DFT results

With r2SCAN+rVV10, we obtain for Nb3As4 (Cm) an energy of formation of -0.56 eV per atom.
Calculations on BaSn2 (P-3m1) (start: HSE06) with G0W0 from HSE06 with spin-orbit coupling yield a margin of the class by G0W0 of 0.73 eV, an inversion energy by G0W0 (negative if inverted) of -1.55 eV and a lasting inversion energy by G0W0 of -0.73 eV.
Calculations on B20 CoSi (P213) with PET-OMAD-S (machine-learned potential) yield a shear modulus (Hill average) of 119.9 GPa, a Young's modulus (Hill average) of 305.7 GPa, an elastic constant C11 of 381.0 GPa, an elastic constant C12 of 149.2 GPa, an elastic constant C44 of 122.6 GPa and a Poisson's ratio (Hill average) of 0.275. In experiments on it, the C11 is 345.3 GPa (single crystal, 300 K), the C12 is 131.3 GPa (single crystal, 300 K) and the C44 is 118.5 GPa (single crystal, 6.5 K, sound velocities).
With HSE06, we obtain for HgZn2Te3 (Cc) a birefringence at 248 nm on HSE06's bands of 0.243 and a refractive index at 248 nm on HSE06's bands of 3.12.
Calculations on C15H13Cl2NO2 (P-1) with r2SCAN+rVV10 yield an energy above hull of 249 meV/atom, a cohesive energy of 4.99 eV/atom and a density of 1.57 g/cm³.
Calculations on CrNiPt (Imm2) with r2SCAN yield a field gradient Vzz (Cr) of -0.62 ×10²¹ V/m², a quadrupole coupling size (Cr) of 2.26 MHz, a highest NQR line (Cr) of 1.15 MHz, a field gradient Vzz (Ni) of 1.25 ×10²¹ V/m² and a field gradient's asymmetry (Ni) of 0.86.
Calculations on La4As3Se (I4/mmm) with r2SCAN+rVV10 yield an interband ε2 (0.5 eV) of 2.2, an interband ε2 (0.75 eV) of 0.59, an interband ε2 (1 eV) of 0.27, an interband ε2 (1.25 eV) of 0.34, an interband ε2 (1.5 eV) of 1.5 and an interband ε2 (2 eV) of 6.4.
With r2SCAN+rVV10, we obtain for Ta2Mo2O11 (R-3m) an electrons per atom (filled shells, Ta 5d) of 2.2, a band centre from the valence band top (filled shells, Ta 5d) of -3.66 eV, an electrons per atom (filled shells, Mo 4d) of 3.4, a band centre from the valence band top (filled shells, Mo 4d) of -3.76 eV, an electrons per atom (filled shells, O 2p) of 4.8 and a band centre from the valence band top (filled shells, O 2p) of -2.17 eV.
With r2SCAN with HSE06 band edges, we obtain for a N_S center in lisiguangite (BiCuPtS3) (Wyckoff site 4a, x = 0.24, y = 0.13, z = 0.91) a transition level above valence band (0/-1) of 0.01 eV and a transition level below conduction band (0/-1) of 1.26 eV.
Calculations on stannite-type Cu2MgSnS4 with HSE06 + SOC yield a undoped Seebeck coefficient with scattering by density of states (900 K) of -804 μV/K.
Calculations on CaLa3Rh (Pm-3m) with r2SCAN yield a unscreened plasma energy of free electrons of 3.00 eV, a lowest plasmon of 9.81 eV, a plasmonic quality −ε1/ε2 at 633 nm of 0.30, a sunlight absorbed by an opaque piece of 41 %, a daylight through a 10 nm film of 33 % and a mean interband ε2 from 800 to 2500 nm of 35.
Calculations on the (210) cubic LaCrO3 surface (terminated by a half-occupied layer of LaO over CrO2, from the bulk band edges) with HSE06 yield a surface ionization energy of 4.27 eV.
Calculations on SrAs (P-62m) with HSE06 yield a theoretical band gap of 0.66 eV.
With r2SCAN+U, we obtain for Ag7CuF12 (P-1) a field gradient Vzz (Cu) of -19.9 ×10²¹ V/m², a field gradient's asymmetry (Cu) of 0.23, a quadrupole coupling size (Cu) of 106 MHz and a highest NQR line (Cu) of 53.3 MHz.
Calculations on the (01-18) surface of rhombohedral LaAlO3 (R-3c) with r2SCAN yield a surface energy of 1.59 J/m².
Calculations on Ba2ZnGaN (P2_1/m) with r2SCAN+rVV10 yield a shear modulus of 15.6 GPa, a Young's modulus of 41.1 GPa, a Poisson ratio of 0.32, a density of 5.21 g/cm³, a hydrostatic bulk modulus of 37.8 GPa and a universal anisotropy index of 0.60.
With r2SCAN+rVV10 shifted to the HSE06 gap, we obtain for Sc3SBr7 (P3m1) a refractive index at 589 nm (across c) of 2.19 and a refractive index at 589 nm (along c) of 2.09.
With r2SCAN, we obtain for Ir-193 Moessbauer spectrometry of WNi2Ir (I-4m2) an isomer shift against Ir metal (Ir) of 1.17 mm/s.
With PBEsol+DMFT, we obtain for TaPt2Ni (I4/mmm) a largest lasting moment of a d shell in the paramagnet of 0.080 μB, a largest instantaneous moment of a d shell of 1.017 μB and a mass enhancement of the quasiparticles of 1.212.
Calculations on AlN (10-10) contacted by Ti2Cu3 with r2SCAN with HSE06 band edges (remark: this method failed its lab check) yield an electron barrier of 1.97 eV and a hole barrier of 3.64 eV.
With LDA, we obtain for HfCdGa2 (P4/mmm) a volume of 17.0 Å³ per atom.
Calculations on AgAlTe2 (Pmn2_1) (ε_biax = +0.8% in the (100) plane) with PBEsol yield a lowest optical phonon at the zone centre (negative if imaginary) of 23.37 cm⁻¹.
Calculations on Ag2In2SeTe3 (C2) with r2SCAN yield a bulk modulus of 43 GPa.
Calculations on Te (P3121) (at 1.5 GPa) with PBEsol yield a shear modulus (Hill average) of 28.09 GPa, a Young's modulus (Hill average) of 70.36 GPa, an elastic constant C11 of 69.71 GPa, an elastic constant C12 of 18.45 GPa, an elastic constant C13 of 43.85 GPa and an elastic constant C33 of 104.8 GPa. Measurements on Te (A8, P3121) at ambient pressure find a shear modulus of 16.7 GPa. Measurements on Te (P3121) at ambient pressure find a C12 of 8.45 GPa (single crystal) and a C33 of 72.2 GPa (single crystal, 295 K, sound velocity). Measurements on Te (trigonal, P3121) at ambient pressure find a Young's modulus of 43 GPa, a C11 of 32.7 GPa (single crystal) and a C13 of 24.9 GPa (single crystal, constant electric field).